Calculated properties

r2SCAN+rVV10 gives GeMnTe<sub>2</sub> (P4/nmm) a mean atomic volume of 28.3 Å³ per atom.
r2SCAN+U predicts that Li<sub>2</sub>NiF<sub>4</sub> (lithium tetrafluoronickelate(II)) (Cmmm) has a mean atomic volume of 10.1 Å³ per atom.
r2SCAN predicts that I<sub>6</sub>K<sub>5</sub>NaO<sub>18</sub> (P1) has a mean atomic volume of 17.5 Å³ per atom.
r2SCAN gives ordered Ba<sub>2</sub>CuHg<sub>0.5</sub>Zn<sub>0.5</sub>O<sub>4</sub> (I4/mmm) a mean atomic volume of 16.2 Å³ per atom.
r2SCAN gives HgO<sub>3</sub>Zr (R-3c) a mean atomic volume of 13.3 Å³ per atom.
r2SCAN gives Mo<sub>3</sub>Ta (P4/mmm) a mean atomic volume of 16.1 Å³ per atom.
In experiments on CaSi (Cmcm) at ambient pressure, the volume is 24.22 Å³/atom (diffraction). PBEsol predicts that CrB-type calcium monosilicide (Cmcm) (at p = 2 GPa) has a mean atomic volume of 22.3 Å³ per atom.
In the lab, Mg3Sb2 (P-3m1) at ambient pressure shows a volume of 26.18 Å³/atom (diffraction). revTPSS gives alpha-magnesium antimonide (at p = 1 GPa) a mean atomic volume of 25.6 Å³ per atom.
r2SCAN predicts that RuReBr2Cl4 (C2/m) has a mean atomic volume of 27.1 Å³ per atom.
In experiments on ScIn3 (Pm-3m), the volume is 22.18 Å³/atom (diffraction). LDA predicts that AuCu3-type ScIn3 (Pm-3m) has a mean atomic volume of 21.0 Å³ per atom.
r2SCAN+U gives AsCo<sub>2</sub>CrO<sub>6</sub> (R3) a mean atomic volume of 9.9 Å³ per atom.
When CaGeO8P2 (C2/c) is measured, the volume is 11.48 Å³/atom (293 K, diffraction). r2SCAN predicts that CaGeO<sub>8</sub>P<sub>2</sub> (C2/c) has a mean atomic volume of 11.5 Å³ per atom.
r2SCAN predicts that Mn<sub>2</sub>MoN<sub>4</sub> (Fd-3m) has a mean atomic volume of 10.6 Å³ per atom.
r2SCAN+rVV10 gives FNbO<sub>3</sub>Sn (Cc) a mean atomic volume of 14.2 Å³ per atom.
r2SCAN+rVV10 predicts that ordered HgI<sub>0.5</sub>Cl<sub>0.5</sub> (P3m1) has a mean atomic volume of 32.1 Å³ per atom.
r2SCAN gives BaCuGe (P-6m2) a mean atomic volume of 26.0 Å³ per atom.
r2SCAN+rVV10 gives S<sub>4</sub>Se<sub>2</sub>W<sub>3</sub> (P-62m) a mean atomic volume of 20.9 Å³ per atom.
PET-OMat-S (machine-learned potential) predicts that InGaN2 (R3m) (+3.6% uniaxial strain along [0001]) has a mean atomic volume of 14.2 Å³ per atom.
PET-OMAD-S (machine-learned potential) gives ordered RbBr<sub>0.25</sub>Cl<sub>0.75</sub> (Pm-3m) a mean atomic volume of 36.4 Å³ per atom.
PBE predicts that OsRe<sub>3</sub> (Pm-3m) has a mean atomic volume of 14.8 Å³ per atom.
PBEsol predicts that Al<sub>2</sub>ScSi<sub>2</sub> (P-3m1) has a mean atomic volume of 18.1 Å³ per atom.
r2SCAN predicts that Tl2HfS3 (C2/m) has a mean atomic volume of 25.7 Å³ per atom.
LDA gives ordered Mg<sub>0.5</sub>Zn<sub>0.5</sub>O (P-6m2) ((0001)-plane biaxial strain: -1%) a mean atomic volume of 10.6 Å³ per atom.
PBE gives monoclinic potassium hexaiodotellurate (P2<sub>1</sub>/c) a mean atomic volume of 45.6 Å³ per atom.